Zr5Te4 in I4/m by r2SCAN+rVV10 → D_calc 7.12 g/cm3, energy relative to competing phases -7 meV/atom, cohesive energy of the solid 5.42 eV/atom, DOS(EF) 0.62 per eV per atom
InGaN2 in R3m by DFT-PBEsol → bulk modulus 155 GPa
Ca3N in P-3m1 by phonons alone in r2SCAN, at 300 K → r2SCAN electron mean free path at 300 K 37.8 nm
ε-ZrH2 in I4/mmm, at 10 GPa by DFT (LDA) → volume per atom 8 Å3/atom [expt.: ZrH2 (I4/mmm) at ambient pressure: volume 9.13 Å³/atom (diffraction)]
RbAuHfTe3 in P-1 by r2SCAN+rVV10 → volume per atom 31 Å3/atom
Ti2VRu4Si in P4/mmm by DFT-r2SCAN → formation energy -0.7 eV/atom
aluminum antimonide in F-43m, -3% uniaxial strain along [110] by PBE+D3 → volume per atom 29 Å3/atom [expt.: unstrained AlSb (F-43m): volume 28.86 Å³/atom (diffraction)]
Sr2H2BrCl in P4mm by DFT-PBEsol → D_calc 4.060 g/cm3, average nearest-neighbor distance 2.678 Å, average nearest-neighbor distance around Cl (CN = 9) 3.142 Å, average nearest-neighbor distance around Br (CN = 9) 3.188 Å
C6P2O5 in P321 by r2SCAN+rVV10 → magnetic moment 0.0 μB/atom
GaAl2Sb2As in I-4m2 by DFT-PBE → calculated band gap 0.4 eV
Pb2CdSTe2 in P-3m1 by DFT-HSE06 → calculated band gap 0.7 eV
ScRhS3 in C2/m by DFT-r2SCAN → magnetic moment 0.0 μB/atom